First-principles data

## monoclinic AlGaO$_{3}$ (space group C2/m, No. 12)
HSE results
calculated direct band gap: 5.21 eV
calculated band gap including spin-orbit coupling: 5.14 eV
measured: AlGaO3 (alloy, R-3c): band gap = 6.45 eV (film, XPS energy-loss onset)

## orthorhombic Rb$_{2}$CsF$_{3}$ (space group Immm, No. 71)
r²SCAN results
calculated direct band gap: 6.12 eV

## orthorhombic C$_{7}$H$_{6}$N$_{2}$O$_{2}$S (space group Pna2$_{1}$, No. 33)
HSE results
calculated direct band gap: 2.43 eV
calculated band gap including spin-orbit coupling: 2.43 eV

## monoclinic CeRb$_{3}$F$_{7}$ (space group Cm, No. 8)
HSE results
calculated direct band gap: 5.18 eV
calculated band gap including spin-orbit coupling: 5.06 eV
calculated lowest direct bandgap including spin-orbit interaction: 5.06 eV

## tetragonal SnF$_{4}$ (space group I4/mmm, No. 139)
HSE results
calculated direct band gap: 5.86 eV
calculated band gap including spin-orbit coupling: 5.67 eV
calculated lowest direct bandgap including spin-orbit interaction: 5.84 eV

## rhombohedral VAgCl$_{6}$ (space group R$\bar{3}$, No. 148)
HSE results
calculated direct band gap: 1.29 eV
calculated band gap including spin-orbit coupling: 1.25 eV

## monoclinic PuAc$_{2}$K$_{3}$Se$_{6}$ (space group C2/m, No. 12)
HSE results
calculated direct band gap: 2.93 eV

## rhombohedral GaZn$_{3}$LuO$_{6}$ (space group R3m, No. 160)
HSE results
calculated direct band gap: 3.29 eV
calculated band gap including spin-orbit coupling: 3.28 eV
calculated lowest direct bandgap including spin-orbit interaction: 3.28 eV

## rhombohedral CrTi$_{3}$P$_{6}$O$_{24}$ (space group R3, No. 146)
HSE results
calculated direct band gap: 1.45 eV
calculated band gap including spin-orbit coupling: 1.39 eV

## monoclinic Mo$_{2}$VCa$_{2}$RbCs$_{2}$O$_{12}$ (space group C2/c, No. 15)
r²SCAN results
calculated direct band gap: 3.81 eV

## WO3 (space group Im-3)
GW (G0W0@r2SCAN) results
calculated direct band gap: 1.89 eV
QP renormalization factor Z$_{VBM}$: 0.70
quasiparticle residue at the bottom of the conduction band: 0.78
calculated band gap including spin-orbit coupling: 1.70 eV
calculated lowest direct bandgap including spin-orbit interaction: 1.72 eV
measured: WO3 (P21/c): smallest direct gap = 3.5 eV (direct optical gap, photoelectrochemical), band gap = 2.7 eV

## Rb2Y4Cu4S9 (space group C2/m)
HSE results
calculated direct band gap: 2.03 eV
calculated band gap including spin-orbit coupling: 1.87 eV

## monoclinic C$_{6}$H$_{4}$CuN$_{6}$O$_{2}$ (space group P2$_{1}$/m, No. 11)
r2SCAN+rVV10 results
calculated direct band gap: 1.75 eV

## rhombohedral CdPb$_{4}$F$_{10}$ (space group R$\bar{3}$m, No. 166)
HSE results
calculated direct band gap: 5.41 eV
calculated band gap including spin-orbit coupling: 4.99 eV
calculated lowest direct bandgap including spin-orbit interaction: 5.28 eV

## hexagonal Ca$_{2}$AsP (space group P$\bar{6}$m2, No. 187)
HSE results
calculated direct band gap: 0.58 eV
calculated band gap including spin-orbit coupling: 0.52 eV
calculated lowest direct bandgap including spin-orbit interaction: 0.52 eV

## rhombohedral Au$_{3}$BiO$_{6}$ (space group R3m, No. 160)
r²SCAN results
calculated direct band gap: 1.63 eV
calculated band gap including spin-orbit coupling: 1.13 eV

## monoclinic Cd$_{6}$Ba$_{11}$Sb$_{12}$ (space group C2/m, No. 12)
HSE results
calculated direct band gap: 0.68 eV
calculated band gap including spin-orbit coupling: 0.52 eV
calculated lowest direct bandgap including spin-orbit interaction: 0.52 eV

## RbCu2Sc3Te6 (space group C2/m)
HSE results
calculated direct band gap: 1.03 eV
calculated band gap including spin-orbit coupling: 0.48 eV
calculated lowest direct bandgap including spin-orbit interaction: 0.92 eV

## monoclinic AlInS$_{2}$ (space group C2/c, No. 15)
r2SCAN+rVV10 results
calculated direct band gap: 0.91 eV

## trigonal PbCs$_{2}$F$_{6}$ (space group P$\bar{3}$m1, No. 164)
r2SCAN0 results
calculated direct band gap: 7.28 eV
ρ$_{calc}$: 5.51 g cm⁻³
E$_{hull}$ (compound itself excluded from the hull): -66 meV per atom

## BiCo2GaO5 (space group Cmcm)
r2SCAN+U+rVV10 results
calculated direct band gap: 2.71 eV

## monoclinic ScVO$_{8}$Se$_{2}$ (space group P2$_{1}$/c, No. 14)
r²SCAN results
calculated direct band gap: 2.78 eV

## monoclinic C$_{13}$H$_{9}$NOS (space group P2$_{1}$, No. 4)
HSE results
calculated direct band gap: 3.34 eV
calculated band gap including spin-orbit coupling: 3.29 eV

## monoclinic Fe$_{3}$CaF$_{9}$ (space group P2$_{1}$/m, No. 11)
HSE results
calculated direct band gap: 1.65 eV

## rhombohedral Rh$_{2}$Sr$_{3}$O$_{9}$ (space group R$\bar{3}$c, No. 167)
HSE results
calculated direct band gap: 2.10 eV

## ZnAl2SnAs4 (space group I-42m)
HSE results
calculated direct band gap: 1.62 eV
calculated band gap including spin-orbit coupling: 1.51 eV
ρ$_{calc}$: 4.63 g cm⁻³
E$_{hull}$ (compound itself excluded from the hull): 5 meV per atom

## BaAlB4O8(OH)·H2O (space group C2/c)
HSE results
calculated direct band gap: 7.37 eV
calculated band gap including spin-orbit coupling: 7.28 eV

## K2PdBr4F2 (space group C2/m)
HSE results
calculated direct band gap: 2.07 eV
calculated band gap including spin-orbit coupling: 1.37 eV

## monoclinic Fe$_{6}$CdAg$_{4}$Cs$_{2}$F$_{26}$ (space group Cm, No. 8)
HSE results
calculated direct band gap: 2.22 eV

## cubic MgLiNaSi (space group F$\bar{4}$3m, No. 216)
r²SCAN results
calculated direct band gap: 1.81 eV

## SrCaFe(PO4)2 (space group P-1)
HSE results
calculated direct band gap: 4.04 eV

## Fe2TiO5 (space group Cmc21)
r2SCAN+U results
calculated direct band gap: 2.69 eV
measured: Fe2TiO5 (alloy, Cmcm): smallest direct gap = 2.16 eV (diffuse reflectance)